DFT results

Q: What does r2SCAN give for AgVO2(SeO3) [Pbcm, #57]?
A: The percentage change in lattice constant a for a volume change of 1% is 0.99, the per cent change in b-axis length for a unit-cell volume change of 1 per cent is -0.03 and the per cent change in c-axis length for a unit-cell volume change of 1 per cent is 0.03.

Task: estimate the HSE06 result for a random alloy of CaVxZr1−xO3 (x = 0.25) [Pnma, #62].
Answer: computed VBM–CBM gap 2.78 eV

Q: What does r2SCAN with HSE06 band edges give for Sr vacancy in Sr4AlNbO8 [P21/c] (site 4e at 0.36 0.72 0.79, in the growth that favours it most) (remark: further charges may be stable)?
A: The formation energy with the Fermi level at midgap is 1.14 eV.

Task: estimate the r2SCAN result for the (1 0 1) face of cupromolybdite (Cu3Mo2O9) (2 O (out of 3 O) termination above Cu, 2 O (out of 3 O), Mo (out of MoO), O (out of MoO), O (out of 3 O), Mo, O (out of 3 O) and O).
Answer: m_loc of the uppermost Cu sites 0.67 μB

Task: estimate the r2SCAN result for Ca5In2N4 (0 1 0) [Cmce, #64] (a half-occupied layer of Ca termination above InN).
Answer: directionally averaged tensile surface stress 0.7 N/m

Task: estimate the r2SCAN result for Y3RuZn2 [Cmmm].
Answer: CIE 1976 lightness 74, a* value -1, CIE b* 3 and C* (CIELAB color) 3

Task: estimate the r2SCAN+rVV10 result for Sr6Bi3Sb [P21/c, #14].
Answer: 6s orbital population per Bi atom (occupied states) 1.8, VBM-referenced center of mass of the occupied Bi 6s partial DOS -9.49 eV, 6p orbital population per Bi atom (occupied states) 4.9, VBM-referenced center of mass of the occupied Bi 6p partial DOS -0.87 eV, 5s orbital population per Sb atom (occupied states) 1.8 and VBM-referenced center of mass of the occupied Sb 5s partial DOS -8.04 eV

Task: estimate the r2SCAN + spin-orbit coupling result for electrons in wurtzite-derived ZnSiN2.
Answer: thermopower at 600 K for a doping level of 1e+18 cm⁻³ -446 uV/K, thermopower at 600 K for a doping level of 1e+19 cm⁻³ -253 uV/K and thermopower at 600 K for a doping level of 1e+20 cm⁻³ -94 uV/K

Q: What does r2SCAN give for the (231) surface of FeIr4 [I4/m]?
A: The surface energy γ is 2.68 J m-2.

Task: estimate the r2SCAN result for Ba3AcMnFeTi2O12 [I41/amd, #141].
Answer: V/N 12.5 Å³/atom

Task: estimate the HSE06 result for CaCdO2 [R-3m].
Answer: computed min. direct gap 3.98 eV
As measured, Cd0.5Ca0.5O (alloy, Fm-3m) has an optical gap of 2.83 eV.

Q: What does r2SCAN+rVV10 give for AuSbSe [Pca21, #29]?
A: The computed electronic band gap of a single layer is 1.52 eV, the computed lowest single-layer direct bandgap is 1.66 eV and the computed monolayer bandgap with SOC is 1.45 eV.